When YZn(PO4)(SO4) (I-4m2) is calculated with a hybrid's calculation of manganese's light (HSE06 ΔSCF on r2SCAN+U's structure, scaled to measurement), the luminescence energy of divalent manganese is 2.45 eV.

We ran HSE on VSbO4 (C2/c) and found that its calculated lowest direct bandgap is 2.94 eV.

We ran MACE-MPA-0 (machine-learned potential) on SnGe₈C (Cm, No. 8) and found that its volume is 21.8 Å3/atom.

We ran HSE06 + spin-orbit coupling on electrons in CaCuScSe3 (P21/m) and found that its Seebeck coefficient at 900 K and a carrier concentration of 1e+18 cm⁻³ is -585 uV/K, its Seebeck coefficient at 900 K and a carrier concentration of 1e+19 cm⁻³ is -392 uV/K, its Seebeck coefficient at 900 K and a carrier concentration of 1e+20 cm⁻³ is -196 uV/K and its Seebeck coefficient at 900 K and a carrier concentration of 1e+21 cm⁻³ is -51 uV/K.

When copper chromium hafnium selenide (CuCrHfSe₄) (Imma, No. 74) is calculated with r²SCAN, the conduction-band density-of-states effective mass is 0.27 m_e, the effective density of states in the conduction band at 300 K is 3.5e+18 cm^-3, the energy separation to the next conduction band of the same spin is 0.14 eV, the m_h is 0.52 m_e, the m*_DOS,h is 0.74 m_e and the effective density of states at the valence band edge at 300 K is 1.6e+19 cm^-3.

When electrons as charge carriers in B20 SnRh is calculated with r2SCAN + spin-orbit coupling (remark: The undoped crystal's own electrons and holes change the coefficient by 10 μV/K or more up to 10²¹ per cm³ at 300 K, up to 10²¹ at 600 K and up to 10²¹ at 900 K, and the second set's often at heavier doping and lower temperature too. Those values, of which some even have their sign reversed, hang on the overlap, and on giving electrons and holes the same relaxation time. HSE06 gives these bands no gap), the Seebeck coefficient at 300 K and a carrier concentration of 1e+18 cm⁻³ is 31 uV/K, the Seebeck coefficient at 300 K and a carrier concentration of 1e+19 cm⁻³ is 31 uV/K, the Seebeck coefficient at 300 K and a carrier concentration of 1e+20 cm⁻³ is 31 uV/K and the Seebeck coefficient at 300 K and a carrier concentration of 1e+21 cm⁻³ is -6 uV/K.

We ran r2SCAN+U on Magnéli phase V₆O₁₁ and found that its effective density of states at the valence band edge at 300 K is 2.8e+20 cm^-3, its splitting between the top valence band and the next same-spin band is 0.00 eV and its splitting between the highest spin-up and highest spin-down valence states is 1.86 eV.

When calcium yttrium silicide (CaYSi₃) (Cmcm, No. 63) is calculated with r²SCAN, the mean atoms-in-molecules (AIM) basin volume for Ca is 14.4 Å³, the mean atoms-in-molecules (AIM) basin volume for Y is 16.3 Å³ and the mean atoms-in-molecules (AIM) basin volume for Si is 24.3 Å³.

When the Cs₂O (0001) [R-3m]/K₃Bi (0001) [P6₃/mmc] heterojunction is calculated with r2SCAN+rVV10 with HSE06 band edges, the conduction band offset E_c(Cs₂O) − E_c(K₃Bi) is 1.66 eV.

We ran GGA-PBEsol on tetragonal YOF (P4/nmm, No. 129) and found that its wavenumber of the lowest-lying optical phonon at the Brillouin zone centre (negative if imaginary) is 131.2 1/cm, its average electronic part of the relative permittivity is 3.454, its orientationally averaged refractive index in the long-wavelength limit is 1.858 and its birefringence (n_e − n_o) is -0.132. In the lab, YOF (P4/nmm) shows a refractive index of 1.682 (tetragonal, at 589 nm, least principal value).

We ran r²SCAN on Ni2ZnB (C2/m) and found that its mean atoms-in-molecules (AIM) basin volume for Ni is 10.4 Å³, its mean atoms-in-molecules (AIM) basin volume for Zn is 11.8 Å³ and its mean atoms-in-molecules (AIM) basin volume for B is 6.8 Å³.

We ran r²SCAN on intermetallic Ag₃Cu₂NiIn₂ (R3m, No. 160) and found that its volume is 16.0 Å3/atom.

We ran r2SCAN+D3(BJ) on sodium cadmium tin selenide (Na₂CdSnSe₄) (I-4, No. 82) (remark: doubtful: it includes the strain energy of another functional's geometry) and found that its enthalpy of formation is -0.87 eV/atom.

We ran r2SCAN+rVV10 on the NbAs (001) [I4₁md]/ZrIr₃ (100) [Pm-3m] interface and found that its minimum atom–atom distance between film and substrate is 2.39 Å.

We ran r²SCAN on the (11-20) surface plane of intermetallic ThMnCo₄ (P-6m2, No. 187) and found that its γ_surf is 1.95 J m-2.

We ran HSE on Zn₃Be₂S₃Te₂ (R3m, No. 160) and found that its calculated smallest valence-to-conduction band gap at the same k-point is 1.498 eV and its hole conductivity effective mass (directional harmonic mean) is 0.310 m_e.

When fcc Pa is calculated with r²SCAN, the second-order elastic constant C11 is 107 GPa, the second-order elastic constant C12 is 94.1 GPa and the second-order elastic constant C44 is 84.3 GPa.

When the (0001) surface plane of hexagonal perovskite Ta₄Ba₅O₁₅ (Ba termination above 3 O, from the bulk band edges) is calculated with r²SCAN, the surface ionization potential is 5.12 eV.

We ran r2SCAN+rVV10 on C14H10CoN6O4 (Cc) and found that its magnetic moment per atom is 0.00 μB/atom.

When intermetallic Ta₈Ir (R-3, No. 148) (spin-orbit: if heavy) is calculated with the Boltzmann equation for a metal (r2SCAN, scaled by Ziman's formula, with PBEsol's spin-orbit correction), the electrical resistivity due to phonon scattering at 77 K in the Ziman approximation, using r2SCAN with any correction for spin-orbit interaction is 4.02 μΩ·cm.

When sodium palladium chloride (Na₂PdCl₅) (Cmcm, No. 63) is calculated with r2SCAN+rVV10, the volume is 25.0 Å3/atom.

We ran r2SCAN+U on yttrium chromium vanadium oxide (Y₂CrVO₈) (F222, No. 22) and found that its average vibrational frequency of the yttrium atoms is 181 1/cm, its average vibrational frequency of the chromium atoms is 401 1/cm, its average vibrational frequency of the vanadium atoms is 431 1/cm and its average vibrational frequency of the oxygen atoms is 429 1/cm.

We ran r2SCAN with HSE06 band edges on interstitial arsenic (Asᵢ) in CuPt-ordered Ga₀.₅Al₀.₅As (R3m, No. 160) (remark: further charges may be stable) and found that its (3+/+) CTL above the VBM is 0.08 eV, its (3+/+) CTL below the CBM is 1.63 eV, its acceptor ionization energy (0/−) is 0.83 eV and its (0/−) CTL below the CBM is 0.88 eV.

When lanthanum magnesium carbide (La₃MgC₄) (C2/m, No. 12) is calculated with r²SCAN, the second-order elastic constant C44 is 41.8 GPa and the second-order elastic constant C66 is 38.7 GPa.

When sodium silver iron fluoride (NaAgFeF₆) (P4₂nm, No. 102) is calculated with r2SCAN+U shifted to the HSE06 gap, the calculated absorption onset energy minus bandgap is 0.18 eV, the photon energy at which the direct absorption coefficient reaches 10 μm⁻¹ is 2.41 eV, the absorption coefficient at 589 nm from direct transitions is 0.00 per μm and the theoretical maximum power conversion efficiency of a 0.5 μm thick solar cell from direct absorption is 12.9 %.

We ran r²SCAN on intermetallic ScTiAu₄ (P4/mmm, No. 123) and found that its unsigned on-site spin magnetic moment (Ti, w/ SOC) is 0.45 Bohr magnetons.

When Al₄CdAs₄Se (Cm, No. 8) is calculated with GGA-PBEsol, the absorption edge at α = 10 μm⁻¹ is 2.489 eV, the reflectance (589 nm) is 33.98 %, the n at 589 nm is 3.780, the Im(ñ) at 589 nm is 0.230, the n at 193 nm is 1.281 and the Im(ñ) at 193 nm is 2.452.

We ran r²SCAN on intermetallic Mg₃InSn₄ (P4/mmm, No. 123) and found that its principal component of the electric field gradient at the indium site is 1.71 ×10²¹ V/m², its In quadrupolar asymmetry parameter η_Q is 0.00, its magnitude of the In quadrupole coupling constant is 32.0 MHz, its highest zero-field quadrupole resonance frequency of the In nuclei is 5.33 MHz, its principal component of the electric field gradient at the tin site is -7.97 ×10²¹ V/m² and its Sn quadrupolar asymmetry parameter η_Q is 0.46.

When yttrium incorporated on the calcium sublattice (Y_Ca) in rock-salt CaS (growth conditions most conducive to defect formation) is calculated with r2SCAN with HSE06 band edges, the formation energy ΔE_f with the Fermi level at the center of the bandgap is -1.25 eV.

We ran HSE on titanium tungsten niobium carbide (Ti₂WNbC₄) (P4mm, No. 99) and found that its calculated band gap E_g is 0.00 eV.

We ran r2SCAN with HSE06's shift on a-Zn₂₃Sn₁₈O₅₉ (remark: a learned potential made the glass) and found that its refractive index n at λ = 633 nm is 2.076.

When lithium incorporated on the strontium sublattice (Li_Sr) in strontium aluminum arsenide (Sr₃AlAs₃) (Cmce, No. 64) (8f lattice site located at 0, 0.17, 0.15) is calculated with HSE (remark: further charges may be stable), the acceptor ionization energy (0/−) is 0.20 eV and the (0/−) CTL below the CBM is 1.39 eV.